## La-Pd-In compound LaPd2In in Pmma
r2SCAN results
maximum ρλ over the transport axes: 22.3 ×10⁻¹⁶ Ω m²

## hafnium sulfide (HfS2) in P-3m1, P at the S position
the study of a defect (r2SCAN+rVV10, against HSE06's band edges) results
defect formation energy for a midgap Fermi level, minimized over the allowed atomic chemical potentials: 1.65 eV

## Y-Co-Pt compound Y6CoPt2 in P2_1/c
r2SCAN results
Bader partial charge averaged over Y sites: 1.27 e
Bader partial charge averaged over Co sites: -2.19 e
Bader partial charge averaged over Pt sites: -2.73 e

## rubidium barium manganese sulfide (RbBaMnS4) in P2_1/m
HSE06 results
calculated Eg^dir: 1.27 eV

## cubic perovskite BaZrO3
DD-r2SCANH with spin-orbit coupling results
calculated band-gap energy: 5.59 eV
observed: band gap 5.3 eV (cubic perovskite)

## C4H10CuN12 in P2_1/c
r2SCAN+rVV10 results
distance to the convex hull: 300 meV atom⁻¹
cohesive energy: 4.20 eV atom⁻¹
density: 2.10 g cm⁻³

## Mo-Al compound Mo2Al in P-3m1
r2SCAN results
formation energy from the elements: -0.19 eV atom⁻¹

## Ba-Ni compound Ba4Ni in Pm-3m
HSE06 results
formation energy from the elements: 0.03 eV atom⁻¹

## YbInBr4 in P2/m
r2SCAN+rVV10 results
D(EF) with spin-orbit interaction: 1.24 per eV per atom

## C3H2N2O3 in P2_1/c
r2SCAN+rVV10 results
electron effective mass mn* (density of states): 11 m0
NC (300 K): 9.6e+20 cm⁻³
energy separation to the next conduction band: 0.00 eV
effective mass of a hole (m*h): 2.6 m0
mdh*: 4.9 m0
VB effective density of states at 300 K: 2.7e+20 cm⁻³

## tantalum oxide (Ta2O5) in C2/m, at p = 12 GPa
r2SCAN results
cell volume per atom: 12.8 Å³/atom
observed: Ta2O5 (Pmmm) at ambient pressure: volume 12.73 Å³/atom (diffraction)

## Ba-Ru-Zn-Ga compound BaRuZnGa2 in P4/mmm
r2SCAN results
real part of the dielectric constant at a wavelength of 633 nm: 14
ε″(633 nm): 11